DFT results

Calculations on ZnPbPAs (space group R3m, #160) with AM05 yield a calculated band gap of 0.00 eV.
With LDA, we obtain for AgAuCuSbTe4 (space group P222) (on the lattice of AgAuCuVTe4) a density of states within about 0.2 eV of the Fermi level of 0.795 states/eV per atom.
Calculations on electrons in ottemannite Sn2S3 (space group Pnma) with r²SCAN+SOC (remark: The undoped crystal's own electrons and holes change the coefficient by 10 μV/K or more up to 10¹⁹ per cm³ at 900 K, and the second set's often at heavier doping and lower temperature too. Those values hang on the gap, and on giving electrons and holes the same relaxation time. r2SCAN usually makes a gap too narrow. HSE06 gives these bands a gap of 1.23 eV) yield a Seebeck coefficient at 900 K (doping 1e+18 per cm³) of -285 μV/K, a Seebeck coefficient at 900 K (doping 1e+19 per cm³) of -491 μV/K, a Seebeck coefficient at 900 K (doping 1e+20 per cm³) of -316 μV/K and a Seebeck coefficient at 900 K (doping 1e+21 per cm³) of -119 μV/K.
Calculations on a (0001) slab of LiBaSb (space group P63/mmc, #194) (terminated by a half-occupied layer of Ba, with LiSb beneath, from the bulk band edges) with HSE06 (remark: The ionisation energy lies outside the usual range, so it may be wrong) yield a surface electron affinity of 0.47 eV.
Calculations on Y2AuZn7 (space group P-4m2, #115) with r²SCAN yield a plasma frequency of 5.95 eV, a rms Fermi velocity of 6.90 ×10⁵ m/s, a resistivity times mean free path of 10.1 ×10⁻¹⁶ Ω m², a lowest plasma frequency of 5.23 eV, a highest plasma frequency of 6.28 eV and a resistivity times mean free path along best axis of 8.82 ×10⁻¹⁶ Ω m².
With r²SCAN, we obtain for Eu2Pb (space group Pnma, #62) an elastic constant (C11) of 26.7 GPa, an elastic constant (C12) of 21.2 GPa, an elastic constant (C13) of 7.7 GPa, an elastic constant (C22) of 58.9 GPa, an elastic constant (C23) of 34.0 GPa and an elastic constant (C33) of 50.1 GPa.
Calculations on Cs5Am2S4ICl8 (space group Immm, #71) with r²SCAN+rVV10 yield a nearest neighbours (S–S) of 2.01 Å, a nearest neighbours (Am–Cl) of 2.68 Å, a nearest neighbours (Cs–Cl) of 3.45 Å and a nearest neighbours (Cs–I) of 3.68 Å.
With r²SCAN+rVV10, we obtain for LiTl2SnBr5 (space group Cmc21) an electron density of states mass of 0.53 m_e, an effective density of conduction states at 300 K of 9.6e+18 per cm³, a distance to the next conduction band of 0.47 eV, a hole mass of 1.1 m_e, a hole density of states mass of 1.3 m_e and an effective density of valence states at 300 K of 3.6e+19 per cm³.
Calculations on ordered AgIn0.5Al0.5Se2 (space group I-4, #82) with r²SCAN+rVV10 yield a percent change of axes for 1 percent of volume (a) of 0.28 and a percent change of axes for 1 percent of volume (c) of 0.44.
With r²SCAN, we obtain for Hf2TaGaC2 (space group P-3m1) a formation energy of -0.82 eV/atom.
With r²SCAN+rVV10, we obtain for Al5Sb3Se3 (space group Pmm2) a bulk over shear modulus of 1.85, a longitudinal sound speed of 4.18 km/s, a transverse sound speed of 2.34 km/s, a mean sound speed of 2.61 km/s, a Debye temperature of 256 K and a minimum lattice thermal conductivity of 0.54 W/(m K).
With r²SCAN+rVV10 with HSE06 band edges, we obtain for Fm-3m PaN(110) on F-43m TiCoSb(110) (remark: this method failed a lab check: a barrier's change between two metals on one substrate) an electron barrier of 0.63 eV and a hole barrier of 0.77 eV.
Calculations on ordered Sn0.8Ge0.2S2 (space group R-3m, #166) with r²SCAN+rVV10 yield a step in the vacuum level across a free layer of 0.00 eV.
With r²SCAN+D4, we obtain for Br on the Cl site (4-fold site) in RbAuCl4 (space group C2/c, #15) (1 in every 24 substituted) a calculated widest gap near the Fermi level of 2.221 eV and a calculated gap between filled and empty levels of 2.221 eV. Measurements on undoped RbAuCl4 (layered ABX4 type, monoclinic, C2/c) find an optical gap of 2.37 eV (powder absorption spectroscopy).
With r²SCAN0, we obtain for Au2HfAl (space group Fm-3m, #225) a formation energy of -0.56 eV/atom.
Calculations on TiNi4Pt (space group F-43m, #216) with SevenNet-l3i5 (machine-learned potential) (remark: without LO-TO splitting) yield a highest zone-center phonon of 416 cm-1.
With r²SCAN+DMFT at 600 K with a fixed double counting, we obtain for TiMnRuAl (space group F-43m, #216) (double counting: fixed, bands: r2scan, kelvin: 600) a magnetic ions' share of the states at the poorer edge of the gap by DMFT, taken as 0 if there is no gap or a wide band sets it of 0.00 %.
Calculations on Zr4TaAl3 (space group I4/mcm, #140) with r²SCAN yield a volume of 19.9 Å³/atom.
With r²SCAN, we obtain for GeSn10C (space group P3m1) a volume of 31.0 Å³/atom.
Calculations on CaAl2S4 (space group I422) (-0.8% uniaxial strain along [100]) with r²SCAN (remark: doubtful) yield an electron effective mass of 0.55 m_e.
Calculations on GdCuO2 (space group R-3m) with r²SCAN yield a quadrupole coupling size (Cu) of 48.3 MHz, a highest NQR line (Cu) of 24.1 MHz, a field gradient Vzz (O) of 4.65 ×10²¹ V/m², a field gradient's asymmetry (O) of 0.00, a quadrupole coupling size (O) of 2.88 MHz and a highest NQR line (O) of 0.863 MHz.
Calculations on Hf (space group P63/mmc) with r²SCAN yield a width of hyperbolic range of 0.00 eV and a mean interband ε2 from 800 to 2500 nm of 40.
Calculations on ordered AlP0.5Sb0.5 (space group R3m, #160) with vdW-DF2 yield a lowest optical phonon at the zone centre (negative if imaginary) of 46.49 cm⁻¹.
Calculations on ZrPdAl (space group P63/mmc, #194) with SCAN+rVV10 yield a density of states within about 0.2 eV of the Fermi level of 0.440 states/eV per atom.
With HSE06, we obtain for Ac2GaN3 (space group Pnma, #62) a calculated band gap of 1.56 eV.
Calculations on ScMgCu (space group P-62m) with r²SCAN yield a mean Bader charge (Sc) of 1.43 e, a mean Bader charge (Mg) of 1.36 e and a mean Bader charge (Cu) of -2.79 e.
Calculations on ZrTi2Al2 (space group P4/mbm, #127) with r²SCAN (remark: metallic, and in good metals electrons carry most of the heat) yield a bulk over shear modulus of 1.46, a longitudinal sound speed of 6.78 km/s, a transverse sound speed of 4.06 km/s, a mean sound speed of 4.49 km/s, a Debye temperature of 510 K and a minimum lattice thermal conductivity of 1.2 W/(m K).
Calculations on Ba2AgAuP2 (space group P-6m2) with PBEsol yield a lowest optical phonon at the zone centre (negative if imaginary) of 63.29 cm⁻¹.
With rev-vdW-DF2, we obtain for B2 LuPd a volume of 19.9 Å³/atom. Measurements on it find a volume of 19.91 Å³/atom (diffraction).
With r²SCAN+SOC, we obtain for a neutral B interstitial in ScPt6Al (space group P4/mmm, #123) (32 atoms per supercell) a density of states within about 0.4 eV of the Fermi level of 0.470 states/eV per atom.
With PBEsol, we obtain for CsPS3 (space group Immm, #71) a lowest optical phonon at the zone centre (negative if imaginary) of 32.45 cm⁻¹.
Calculations on Mg2Au4ZnAl (space group R-3m, #166) with r²SCAN yield an electrons per atom (filled shells, Au 5d) of 9.8, a band centre from the Fermi level (filled shells, Au 5d) of -5.34 eV, an electrons per atom (filled shells, Zn 3d) of 10, a band centre from the Fermi level (filled shells, Zn 3d) of -7.82 eV, an electrons per atom (filled shells, Al 3p) of 2.9 and a band centre from the Fermi level (filled shells, Al 3p) of -4.17 eV.